Compound, Symmetry, Case, Functional, Remark, Calculated band gap [eV], measured
CaNiF5, P21/c, -, HSE06, -, 3.51, -
Fe2Co, Cmcm, -, HSE06, -, 0.00, -
Ti-Fe-Zn compound Ti2Fe3Zn, P6_3/mmc, -, r²SCAN, -, 0.00, -
manganese indium tin selenide MnInSn2Se5, Cmc2_1, -, r2SCAN+rVV10, -, 0.00, -
B1 baria, -, -, r2SCAN+D3(BJ), -, 2.31, "band gap 3.98 eV (NaCl structure, 2 K, direct, at X)"
ordered Si0.5Ge0.4Sn0.1, Imm2, -, r²SCAN, -, 0.24, -
PbCd2SSe2, P-3m1, on the lattice of PbSn2SSe2, HSE06, -, 1.00, -
titanium tin sulfide TiSnS4, I-4, -, SOGGA11-X, -, 3.83, -
Rb2O8IBr, I-4m2, at 2.5 GPa, HSE06, -, 4.71, -
sodium tantalum tungsten oxide NaTaW3O12, C2/c, -, HSE06, -, 4.52, -
KAgCeF6, P-3, -, HSE06, -, 2.32, -
ordered In0.8Ga0.2P, I-4, -, HSE06, -, 1.59, "In0.8Ga0.2P (alloy, F-43m): band gap 1.54 eV (single crystal, 300 K, direct, absorption)"
barium strontium zinc phosphide BaSrZnP2, Cmc2_1, -, B1WC, -, 1.41, -
rubidium cerium bismuth selenide Rb3CeBi2Se6, C2/m, -, HSE06, -, 2.64, -
strontium aluminum ruthenium oxide Sr4AlRuO8, Cmmm, -, HSE06, -, 2.47, -
thallium gallium oxide TlGaO2, Ima2, -, HSE06, -, 3.11, -
CaMg14CoO16, P4/mmm, -, HSE06, -, 4.53, -
Mo-Co-Ga compound MoCoGa, I4mm, "(100) face, 11.0 Å slab", PBEsol, -, 0.00, -
thallium silver barium fluoride TlAgBaF6, P312, -, HSE06, -, 3.29, -
Ca10Ge16B6O51, Pba2, -, PBE0, -, 5.74, -
potassium sodium gold phosphide KNa3Au2P2, Pm, -, HSE06, -, 0.95, -
Ca3ScAlSb4, Pbam, -, r²SCAN, -, 0.21, -
terbium cobalt silicide TbCo9Si4, I4/mcm, -, r²SCAN, 4f levels left out, 0.00, "band gap 0 eV (metallic, no gap)"
Ni3(PO4)(P2O7), P2_1/c, -, HSE06, -, 1.02, -